Task: estimate the r²SCAN result for orthorhombic Cu2GeSeS2 (space group Imm2, no. 44).
Answer: energy above hull 2 meV/atom, cohesive energy 3.73 eV/atom, states at Fermi level 0.015 per eV per atom, unenhanced Sommerfeld coefficient 0.18 mJ/(mol K²) and density 4.91 g/cm³

Task: estimate the r2SCAN+rVV10 result for (In2O3)0.516(SnO2)0.387(Ga2O3)0.097 glass (remark: a learned potential made the glass).
Answer: vibrational entropy at 300 K 2.57 k_B per atom and zero-point energy 63.6 meV/atom

Task: estimate the r²SCAN result for orthorhombic Pd8GaSn2 (space group Immm, no. 71).
Answer: energy above hull 60 meV/atom, cohesive energy 4.31 eV/atom, states at Fermi level 0.29 per eV per atom, unenhanced Sommerfeld coefficient 7.6 mJ/(mol K²), density 10.75 g/cm³ and formation energy with spin-orbit coupling -0.474 eV/atom

Task: estimate the r²SCAN result for tetragonal Ta2NbAu2 (space group I4/mmm, no. 139).
Answer: energy above hull 0.0 meV/atom, cohesive energy 6.02 eV/atom, states at Fermi level 0.63 per eV per atom, unenhanced Sommerfeld coefficient 7.40 mJ/(mol K²), density 16.03 g/cm³ and formation energy with spin-orbit coupling -0.202 eV/atom

Task: estimate the r²SCAN result for hafnium tin carbide MAX phase (Hf2SnC) (space group P6_3/mmc, no. 194).
Answer: vibrational entropy (50 K) 12.0 J/(mol K), vibrational entropy (100 K) 41.6 J/(mol K), vibrational entropy (200 K) 87.6 J/(mol K), vibrational entropy (298 K) 120.0 J/(mol K), vibrational entropy (600 K) 184.0 J/(mol K) and vibrational entropy (1000 K) 233.6 J/(mol K)

Task: estimate the PBEsol+DMFT result for orthorhombic CaVO3 (at 4 GPa).
Answer: electronic heat capacity coefficient γ 9.215 mJ/(mol K²)
As measured, CaVO3 (Pnma) has a Sommerfeld coefficient of 9.25 mJ/(mol K²) (below 20 K, by heat-pulse calorimetry, on a polycrystal).

Task: estimate the r²SCAN result for Pd5Al3 (space group Pbam).
Answer: vibrational entropy (50 K) 24.0 J/(mol K), vibrational entropy (100 K) 84.0 J/(mol K), vibrational entropy (200 K) 186.4 J/(mol K), vibrational entropy (298 K) 257.6 J/(mol K), vibrational entropy (600 K) 392.0 J/(mol K) and vibrational entropy (1000 K) 492.8 J/(mol K)

Task: estimate the r²SCAN result for V4Ga2N (space group I41/amd).
Answer: energy above hull 66 meV/atom, cohesive energy 4.74 eV/atom, states at Fermi level 0.45 per eV per atom, unenhanced Sommerfeld coefficient 7.35 mJ/(mol K²) and density 6.68 g/cm³